Calculated properties

KCaCrF6 (space group P-31c) was studied in r²SCAN+U, where its Js equals 0.23 T.
orthorhombic technetium hexafluoride was studied in r²SCAN+rVV10, where its Js equals 0.13 T.
Within DFT-r2SCAN, Mn2CoAl (space group F-43m) is found to have a Js of 0.46 T and a spin polarization at EF of 71 %. In the lab, it shows a saturation moment per atom of 0.4825 μB (polycrystal, spontaneous magnetisation from isotherms at 2 K up to 10 T).
Within r²SCAN+rVV10, K3NaNp3Se8 (space group R-3m) is found to have a Js of 0.076 T.